First-principles data

When the (001) facet of alpha-VO(SO4) (O termination above 4 O, from the bulk band edges) is calculated with HSE, the surface ionization energy is 8.13 eV.
When Ba3Si4 (100) (space group #136) (half a layer of Ba termination above Si, from the bulk band edges) is calculated with r²SCAN (remark: The ionisation energy lies outside the usual range, so it may be wrong), the surface ionization energy is 1.73 eV.
We ran r²SCAN on YBiF6 (100) (space group #225) (F termination above YBiF4, from the bulk band edges) and found that its surface ionization energy is 8.83 eV.
When the (001) surface of AgMg2InSe4 (space group I-42m) (ending in half a plane of Mg over 2 Se, from the bulk band edges) is calculated with HSE, the surface ionization energy is 7.36 eV.
We ran HSE12+SOC on a sheet of Bi2Sb4S4Te5 (space group Cm) (1 layer) and found that its surface ionization energy is 5.49 eV.
When the (01-12) surface of Zn2Fe3RhO8 (space group R-3m) (ending in half a plane of Zn over 2 O, from the bulk band edges) is calculated with HSE, the surface ionization energy is 6.13 eV.
We ran PBEsol+D3 on Cs2SiH6 (11-20) (space group #164) (slab thickness = 11.5 Å) and found that its surface ionization energy is 3.50 eV.
When the (100) surface of Ca5Si2O8(CO3) (space group P21/c) (ending in half a plane of Ca over O, O, O, Ca, SiO, SiO, Ca, O, O, O, 2 Ca and O, from the bulk band edges) is calculated with r²SCAN, the surface ionization energy is 4.51 eV.
Experimentally, Fe2O3 (hematite (alpha, corundum type), R-3c) has a surface ionisation energy of 6.6 eV (film, photoelectron spectroscopy). We ran r2SCAN+U on Rh2O3(II)-type Fe2O3 (100) and found that its surface ionization energy is 5.84 eV.
When the (10-10) surface of Sr3MgGe5O14 (space group P321) is calculated with r²SCAN, the surface ionization energy is 6.46 eV.
When MgHg2S3 (100) (space group #36) (HgS termination above MgS, from the bulk band edges) is calculated with HSE, the surface ionization energy is 6.46 eV.
When a 2D slab of WMoO6 (+1.6% equibiaxial in-plane strain) is calculated with r²SCAN (remark: doubtful), the ionization energy is 8.61 eV.
When the (001) surface of LaB2O4Cl (space group P-1) (ending in Cl over La, from the bulk band edges) is calculated with r²SCAN, the surface ionization energy is 8.32 eV.
We ran HSE on HfZrO4 (110) (space group #109) (2 O termination above HfZr, from the bulk band edges) and found that its surface ionization energy is 8.61 eV.
When Ga2GeSe (001) (space group #122) (half a layer of Ga termination above GeSe, from the bulk band edges) is calculated with r²SCAN, the surface ionization energy is 4.86 eV.
When SiP2O7 (0001) (space group #176) (half a layer of Si termination above 3 O, from the bulk band edges) is calculated with r²SCAN, the surface ionization energy is 10.11 eV.
We ran HSE on Ag2Al2SeS3 (001) (space group #5) (Ag termination above Se, from the bulk band edges) and found that its surface ionization energy is 6.43 eV.
We ran HSE on SrMgSbF (100) (space group #129) (SrMgSbF termination above SrMgSbF, from the bulk band edges) and found that its surface ionization energy is 4.08 eV.
We ran r2SCAN+rVV10 on Al2SbAs (112) (space group #115) and found that its surface ionization energy is 5.27 eV.
We ran r2SCAN+rVV10 on PbSn3Te4 (010) (space group #65) (Sn2Te2 termination above PbSnTe2, from the bulk band edges) and found that its surface ionization energy is 3.97 eV.
When Sb(N3)Cl4 (100) (space group #14) is calculated with r2SCAN+rVV10, the surface ionization energy is 8.03 eV.
We ran HSE on the (001) surface of Pb3Sn2Se5 (space group Immm) (10.7 Å film) and found that its surface ionization energy is 5.00 eV.
We ran HSE on NaY(BH4)4 (100) (space group #20) (half a layer of H termination above 2 H (out of B2H2), 2 B (out of B2H2), 2 H, half a layer of H and 2 H, from the bulk band edges) and found that its surface ionization energy is 9.95 eV.
We ran r²SCAN on Gd2SnO5 (210) (space group #62) and found that its surface ionization energy is 6.25 eV.